Calculated properties

r2SCAN+rVV10 predicts that MoO₃-II (remark: without LO-TO splitting) has a highest optical phonon frequency at Γ of 1047 cm⁻¹. In the lab, MoO3 (α, orthorhombic, Pnma) shows a highest zone-centre phonon of 995 cm⁻¹ (powder, Raman-active modes only, Raman scattering).

DFT-PBEsol gives wurtzite BeS (remark: without LO-TO splitting) a highest optical phonon frequency at Γ of 610 cm⁻¹.

DFT-PBEsol predicts that smithsonite (ZnCO3) [R-3c] (at 2.5 GPa) (remark: without LO-TO splitting) has a highest optical phonon frequency at Γ of 1418 cm⁻¹. Experiment gives ZnCO3 (R-3c) at ambient pressure a highest zone-centre phonon of 1408 cm⁻¹ (powder, Raman).

r2SCAN+rVV10 gives K1 Pd1 Rb1 Te2 [Imm2] (remark: without LO-TO splitting) a highest optical phonon frequency at Γ of 197 cm⁻¹.

DFT-PBEsol gives In2GaN3 [I-4m2] (remark: without LO-TO splitting) a highest optical phonon frequency at Γ of 607 cm⁻¹.

SevenNet-l3i5 (machine-learned potential) gives Cd1 Fe1 Mg2 O4 [P4/mmm] (remark: without LO-TO splitting) a highest optical phonon frequency at Γ of 745 cm⁻¹.

PET-MAD-S 1.6 (machine-learned potential) gives Nb1 Pt1 Ru1 Ti1 [P4mm] (remark: without LO-TO splitting) a highest optical phonon frequency at Γ of 277 cm⁻¹.

DFT (r2SCAN) gives high-temperature monoclinic BiPO₄ (remark: without LO-TO splitting) a highest optical phonon frequency at Γ of 1065 cm⁻¹. In the lab, BiPO4 (P21/c) shows a highest zone-centre phonon of 1076 cm⁻¹ (FTIR of powder).